Al3CoZr [Pnma, orthorhombic]
functional: r²SCAN
R at λ = 450 nm: 48 %
R at λ = 550 nm: 45 %
R at λ = 633 nm: 47 %
R at λ = 650 nm: 47 %

ZnO, +4.5% [0001]/[11-20] shear strain
functional: DD-PBE0
calculated energy gap: 2.37 eV
expt.: unstrained ZnO (wurtzite, P63mc): band gap = 3.37 eV (bulk)

AlCuHf2 [Amm2, orthorhombic]
functional: BLYP
N(E) within ~0.2 eV of E_F: 1.046 states/eV per atom
mean Fermi velocity ⟨v_F⟩: 2.653 10⁵ m/s

BaSbO4B [Pnma, orthorhombic], antisite Sb on the Ba sublattice, growth conditions most conducive to defect formation
functional: r2SCAN with HSE06 band edges
formation energy in the +1 charge state with the Fermi level at the valence band maximum: -1.65 eV
formation energy in the 0 charge state with the Fermi level at the valence band maximum: 1.94 eV
formation energy in the -1 charge state with the Fermi level at the valence band maximum: 4.78 eV
formation energy in the -2 charge state with the Fermi level at the valence band maximum: 8.12 eV

ZrHg3S2Cl6 [P21/c, monoclinic], (100) surface plane, outermost layer SCl, subsurface 3 Hg and, on the other side, outermost layer Cl, subsurface Cl and Zr
functional: r2SCAN+rVV10
surface energy averaged over both terminations: 0.37 J/m^2
E_SS − E_V (filled surface states): 0.29 eV
average of the principal surface stresses (mean of both faces, tension positive): 0.1 N/m

Hf2Se [Pnnm]
functional: r²SCAN
ρ: 12.37 g/cm^3
decomposition energy (negative if stable): 84 meV/atom
E_coh: 5.93 eV atom⁻¹
density of states at the Fermi energy: 0.47 per eV per atom

Ni2SrGe2 [I4/mmm, tetragonal]
functional: r²SCAN
phonon cut-off frequency ν_max: 250 1/cm
mean phonon frequency: 153 1/cm
Debye characteristic temperature from the first moment of the phonon spectrum: 293 K
widest phononic band gap: 0 1/cm
zero-point vibrational energy: 28.4 meV/atom
c_V(298 K): 0.338 J/g·K
expt.: Debye temperature = 274 K (ThCr2Si2-type body-centered tetragonal, ceramic, calorimetric, thermal relaxation calorimetry)

O0.5714In0.1429Ga0.1429Zn0.1429 glass, interstitial Ru atom, arithmetic mean over sites
functional: HSE06
remark: this method missed its lab check; a learned potential made the glass; only 3 of 6 sites gave a value
vertical CTL (0 → +1) vs. VBM: 2.22 eV
vertical (Franck–Condon) 0 → +1 transition level below the CBM: 0.53 eV

CsAc2IO8 [P2/m, monoclinic]
functional: r²SCAN
splitting of the top two valence bands: 0.62 eV

Li3V5O10 [P1]
functional: r2SCAN+U
shear modulus: 54 GPa
tensile modulus: 136 GPa

Rh2FeGa [Fm-3m]
functional: r²SCAN
ρ: 10.25 g/cm^3
decomposition energy (negative if stable): -26 meV/atom
E_coh: 5.14 eV atom⁻¹
density of states at the Fermi energy: 0.98 per eV per atom

La2NiSb4 [P-4m2]
functional: PBEsol+SOC
electrical resistivity at 300 K: 42.0 micro-ohm cm

Al3GaNi2 [P-4m2, tetragonal]
functional: r²SCAN
elastic constant C11: 194 GPa
elastic constant C12: 86.9 GPa
elastic constant C13: 88.0 GPa
elastic constant C33: 194 GPa
elastic constant C44: 56.1 GPa
elastic constant C66: 53.7 GPa

Ir5MgY2B2 [P4/mbm, tetragonal]
functional: r²SCAN
imaginary dielectric function ε_2 (interband only) at 3 eV: 13
imaginary dielectric function ε_2 (interband only) at 5 eV: 9.8

Fe3CuCs2F12 [P-1, triclinic]
functional: r2SCAN+U
calculated energy gap: 0.34 eV

MgSiAsP [I212121, orthorhombic], Nb replacing Si
functional: DD-RSH-CAM
donor level (+/0) above E_v: 0.80 eV
donor level (+/0) below E_c: 1.23 eV
acceptor level (0/-) above E_v: 1.73 eV
acceptor level (0/-) below E_c: 0.30 eV

Sc3RhN [Cmcm]
functional: r²SCAN
average QTAIM charge of Sc: 1.45 e
average QTAIM charge of Rh: -2.36 e
average QTAIM charge of N: -2.00 e

UHSI [R3m, rhombohedral]
functional: r2SCAN+rVV10
m_e* (∥ ab): 5.5 m₀

Ba2Ag3Zn4Ga [P-4m2]
functional: r²SCAN
imaginary dielectric function ε_2 (interband only) at 0.5 eV: 89
imaginary dielectric function ε_2 (interband only) at 0.75 eV: 61
imaginary dielectric function ε_2 (interband only) at 1 eV: 43
imaginary dielectric function ε_2 (interband only) at 1.25 eV: 35
imaginary dielectric function ε_2 (interband only) at 1.5 eV: 28
imaginary dielectric function ε_2 (interband only) at 2 eV: 15

Pd2NiAl [I4/mmm]
functional: r²SCAN
minimum Pd–Al interatomic distance: 2.61 Å
minimum Pd–Ni interatomic distance: 2.61 Å

Tl3SbS3 [R3m, rhombohedral]
functional: r2SCAN+SOC
remark: The undoped crystal's own electrons and holes change the coefficient by 10 μV/K or more up to 10¹⁸ per cm³ at 900 K, and the second set's often at heavier doping and lower temperature too. Those values hang on the gap, and on giving electrons and holes the same relaxation time. r2SCAN usually makes a gap too narrow. HSE06 gives these bands a gap of 1.58 eV
S_a (undoped, 900 K): -336 μV K⁻¹
intrinsic Seebeck coefficient along the c axis at 900 K: -387 μV K⁻¹

ThCuFrTe3 [Cmcm, orthorhombic]
functional: r2SCAN+rVV10
average QTAIM charge of Fr: 0.79 e
average QTAIM charge of Cu: 0.17 e
average QTAIM charge of Th: 2.03 e
average QTAIM charge of Te: -1.00 e

Cr (110) (Im-3m)/ZnSnP2 (110) (I-42d) stack
functional: r2SCAN+rVV10 with HSE06 band edges
remark: this method failed a lab check: a barrier's change between two metals on one substrate
electron Schottky barrier: 0.49 eV
hole Schottky barrier: 1.23 eV

MgCuBaF7 [P21/c, monoclinic], 600 K
functional: r²SCAN
median mean free path Λ of thermal energy carriers: 13 nm
κ-weighted median phonon speed: 2.6 km/s
median lifetime of the phonons responsible for heat conduction: 4.6 ps